monoclinic Ca₂AtCl₃ (C2/m, No. 12)
functional: r2SCAN+rVV10
formation energy relative to the convex hull: 45 meV per atom
mass density: 3.38 g cm⁻³
E_form (SOC): -2.418 eV per atom

triclinic Tl₂HgUI₆ (P1, No. 1)
functional: r2SCAN+U
formation energy relative to the convex hull: 75 meV per atom
mass density: 5.34 g cm⁻³

monoclinic C₆H₁₀N₈O₁₂Sr (C2/c, No. 15)
functional: r2SCAN+rVV10
formation energy relative to the convex hull: 471 meV per atom
energy of cohesion: 4.46 eV per atom
mass density: 2.19 g cm⁻³

monoclinic Cu₅CdBr₁₂ (C2/m, No. 12)
functional: r2SCAN+U+rVV10
formation energy relative to the convex hull: 18 meV per atom
mass density: 5.02 g cm⁻³

tetragonal C₁₀H₆CaN₄O₄ (I4₁/amd, No. 141)
functional: r2SCAN+rVV10
formation energy relative to the convex hull: 218 meV per atom
energy of cohesion: 5.46 eV per atom
mass density: 1.77 g cm⁻³

rhombohedral SrPb₂USe₆ (R3, No. 146)
functional: r2SCAN+rVV10
formation energy relative to the convex hull: 131 meV per atom
energy of cohesion: 4.14 eV per atom
mass density: 6.43 g cm⁻³
E_form (SOC): -1.076 eV per atom

monoclinic KEr(NH₂)₄ (C2/c, No. 15)
functional: r²SCAN
remark: 4f levels left out
formation energy relative to the convex hull: 0.0 meV per atom
mass density: 2.99 g cm⁻³

K3LiPtO4 (C2/c)
functional: r²SCAN
formation energy relative to the convex hull: 0.0 meV per atom
energy of cohesion: 3.75 eV per atom
mass density: 4.37 g cm⁻³
E_form (SOC): -1.406 eV per atom

trigonal Hg₃GeSe₂F₆ (P3̄m1, No. 164)
functional: r2SCAN+rVV10
formation energy relative to the convex hull: 59 meV per atom
energy of cohesion: 3.10 eV per atom
mass density: 7.12 g cm⁻³
E_form (SOC): -1.684 eV per atom

trigonal Ba₂Mn₂AlF₁₁ (P3₂, No. 145)
functional: r2SCAN+U
formation energy relative to the convex hull: 33 meV per atom
mass density: 4.54 g cm⁻³

orthorhombic dibismuth tritelluride (Pnma, No. 62)
functional: r2SCAN+rVV10
formation energy relative to the convex hull: 48 meV per atom
energy of cohesion: 2.74 eV per atom
mass density: 7.58 g cm⁻³
E_form (SOC): -0.144 eV per atom
measured: Bi2Te3 (R-3m): cohesive energy 2.34 eV per atom (heats of formation), density 7.5 g/cm³ (solid at its melting point), formation enthalpy -79.21 kJ/mol (powder, 298 K, EMF of concentration cells)

Tl3Er2YS6 (C2/m)
functional: r2SCAN+rVV10
remark: 4f levels left out
formation energy relative to the convex hull: 0.0 meV per atom
mass density: 6.71 g cm⁻³
E_form (SOC): -1.704 eV per atom

hexagonal strontium monoselenide (P6₃/mmc, No. 194)
functional: r2SCAN+rVV10
formation energy relative to the convex hull: 96 meV per atom
energy of cohesion: 4.62 eV per atom
mass density: 4.49 g cm⁻³
measured: SrSe (Fm-3m): cohesive energy 191 kcal/mol (298 K); SrSe (rock-salt, Fm-3m): density 4.53 g/cm³ (calculated density)

PbPuF6 (R-3m)
functional: r2SCAN+U
formation energy relative to the convex hull: 79 meV per atom
mass density: 4.79 g cm⁻³

triclinic Ni₂ScGeO₆ (P1, No. 1)
functional: r2SCAN+U
formation energy relative to the convex hull: 70 meV per atom
mass density: 5.51 g cm⁻³

triclinic PtSc₆I₁₀ (P1̄, No. 2)
functional: r2SCAN+rVV10
formation energy relative to the convex hull: 0.0 meV per atom
energy of cohesion: 4.05 eV per atom
mass density: 5.20 g cm⁻³
E_form (SOC): -1.331 eV per atom

triclinic C₂H₁₂Cl₂N₈O₁₀Sr (P1̄, No. 2)
functional: r2SCAN+rVV10
formation energy relative to the convex hull: 604 meV per atom
energy of cohesion: 3.73 eV per atom
mass density: 2.17 g cm⁻³

cubic SrCaHgPb (F4̄3m, No. 216)
functional: r²SCAN
formation energy relative to the convex hull: 8 meV per atom
energy of cohesion: 2.50 eV per atom
mass density: 7.20 g cm⁻³
E_form (SOC): -0.739 eV per atom

monoclinic Rb₂Tl₃InCl₆ (C2/m, No. 12)
functional: r2SCAN+rVV10
formation energy relative to the convex hull: 56 meV per atom
energy of cohesion: 3.10 eV per atom
mass density: 4.66 g cm⁻³
E_form (SOC): -1.451 eV per atom

rhombohedral Tl₃Bi₃US₈ (R3̄m, No. 166)
functional: r2SCAN+rVV10
formation energy relative to the convex hull: 19 meV per atom
energy of cohesion: 3.76 eV per atom
mass density: 6.79 g cm⁻³
E_form (SOC): -0.644 eV per atom

La4Ga6O15 (Ima2)
functional: r²SCAN
formation energy relative to the convex hull: 12 meV per atom
energy of cohesion: 5.79 eV per atom
mass density: 5.94 g cm⁻³

monoclinic BaGeMoO₅ (C2/c, No. 15)
functional: r2SCAN+U
formation energy relative to the convex hull: 14 meV per atom
mass density: 5.60 g cm⁻³

orthorhombic Ag₂BiSbSe₄ (Imma, No. 74)
functional: r²SCAN
formation energy relative to the convex hull: 18 meV per atom
energy of cohesion: 2.85 eV per atom
mass density: 7.34 g cm⁻³
E_form (SOC): -0.227 eV per atom

LiIn2AsO6 (R3)
functional: r²SCAN
formation energy relative to the convex hull: 58 meV per atom
energy of cohesion: 4.38 eV per atom
mass density: 6.11 g cm⁻³

monoclinic AgH₂F₃ (C2/c, No. 15)
functional: r²SCAN
formation energy relative to the convex hull: 15 meV per atom
energy of cohesion: 3.20 eV per atom
mass density: 4.53 g cm⁻³

C6H21Cl3N2 (P21)
functional: r2SCAN+rVV10
formation energy relative to the convex hull: 89 meV per atom
energy of cohesion: 3.74 eV per atom
mass density: 1.26 g cm⁻³

orthorhombic LuSeBr (Pmmn, No. 59)
functional: r2SCAN+rVV10
formation energy relative to the convex hull: 0.0 meV per atom
energy of cohesion: 5.01 eV per atom
mass density: 6.37 g cm⁻³

rhombohedral YAgO₂ (R3̄m, No. 166)
functional: r²SCAN
formation energy relative to the convex hull: 0.0 meV per atom
energy of cohesion: 5.65 eV per atom
mass density: 5.76 g cm⁻³

rhombohedral Rb₄La₃PuO₈ (R3̄m, No. 166)
functional: r2SCAN+U
formation energy relative to the convex hull: 0.0 meV per atom
mass density: 6.03 g cm⁻³

hexagonal Ag₂Nb₂(P₂O₇)₃ (P6₃/m, No. 176)
functional: r²SCAN
formation energy relative to the convex hull: 0.0 meV per atom
energy of cohesion: 5.45 eV per atom
mass density: 3.36 g cm⁻³

orthorhombic Ta₂Pt₃Se₈ (Pbam, No. 55)
functional: r²SCAN
formation energy relative to the convex hull: 0.0 meV per atom
energy of cohesion: 4.83 eV per atom
mass density: 8.63 g cm⁻³
E_form (SOC): -0.720 eV per atom

monoclinic K₅SnBi₃ (P2₁/c, No. 14)
functional: r2SCAN+rVV10
formation energy relative to the convex hull: 7 meV per atom
energy of cohesion: 2.23 eV per atom
mass density: 4.37 g cm⁻³
E_form (SOC): -0.488 eV per atom